{"compound": "AgCuZnSnTe₄", "space_group": "I4̄", "system": "Sn vacancy", "method": "r²SCAN+rVV10 with HSE06 band edges", "transition level ε(+2/+1) measured from the VBM [eV]": 0.08, "transition level ε(+2/+1) measured down from the CBM [eV]": 0.36}
{"compound": "KZr₂O₂N", "space_group": "P6₃mc", "method": "r2SCAN", "bulk modulus B_0 [GPa]": 145}
{"compound": "ordered Cd₀.₂₅Zn₀.₇₅O", "space_group": "P4̄m2", "method": "SCAN0", "calculated direct band gap [eV]": 2.738, "measured": "Cd0.25Zn0.75O (alloy, P63mc): band gap 2.46 eV (film, near-band-edge luminescence)"}
{"compound": "LaPd₄In₃", "space_group": "R3̄m", "method": "r2SCAN", "bulk modulus B_0 [GPa]": 97}
{"compound": "Ho₂Fe₂O₇", "space_group": "Fd3̄m", "method": "r²SCAN+U", "reflectivity (450 nm) [%]": 27, "reflectivity (550 nm) [%]": 16, "reflectivity (633 nm) [%]": 14, "reflectivity (650 nm) [%]": 14}
{"compound": "MnFe₃Si₄", "space_group": "R3", "method": "r²SCAN+DMFT at 600 K with a fixed double counting", "share of the density of states projected onto magnetic ions at the poorer gap edge in dynamical mean-field theory (0 if there is no gap or a wide band sets it) [%]": 0.00, "average long-lived magnetic moment of the Fe atoms from DMFT [Bohr magnetons]": 0.17}
{"compound": "Ba₄As₂O(001) with a SrCeN₂(101̄4) overlayer", "method": "r²SCAN+rVV10", "W_sep [J/m²]": 0.58, "d_min (film–substrate) [angstrom]": 2.70, "interfacial dipole energy [eV]": -0.39}
{"compound": "CsCl-type LaHg", "method": "r2SCAN", "F_vib(50 K) [meV per atom]": 8, "F_vib(100 K) [meV per atom]": -4, "F_vib(200 K) [meV per atom]": -46, "F_vib(298 K) [meV per atom]": -100, "F_vib(600 K) [meV per atom]": -311, "F_vib(1000 K) [meV per atom]": -650}
{"compound": "Ti₂Fe₂RhIrGa₂", "space_group": "P4̄m2", "method": "r2SCAN", "ρλ figure of merit along the worst transport axis [×10⁻¹⁶ Ω m²]": 873}
{"compound": "YInSc₂Te₂", "space_group": "P4mm", "system": "biaxially strained by +1.6% in the (001) plane", "method": "PET-OMat-S (machine-learned potential)", "lowest zone-centre optic mode frequency (negative when imaginary) [cm-1]": 22.29}
{"compound": "walstromite (BaCa₂Si₃O₉)", "system": "F substituting for O, 2i Wyckoff site with reduced coordinates (0.4, 0.11, 0.23)", "method": "r²SCAN with HSE06 band edges", "E_ZPL (hole capture, initial charge -1) [eV]": 4.45, "Franck–Condon shift for hole capture at charge -1 [eV]": 1.54, "⟨ħω⟩ (h⁺ capture, initial q = -1) [meV]": 72, "lower bound on the Huang–Rhys factor S for hole capture in charge state -1": 21.5, "classical energy barrier for hole capture by multiphonon emission at charge -1 [eV]": 1.37, "PL peak position for radiative hole capture by the -1 charge state [eV]": 2.91}
{"compound": "Pt₁₂GaSn₃", "space_group": "P4/mmm", "method": "r2SCAN", "reflectivity (450 nm) [%]": 60, "reflectivity (550 nm) [%]": 62, "reflectivity (633 nm) [%]": 63, "reflectivity (650 nm) [%]": 63}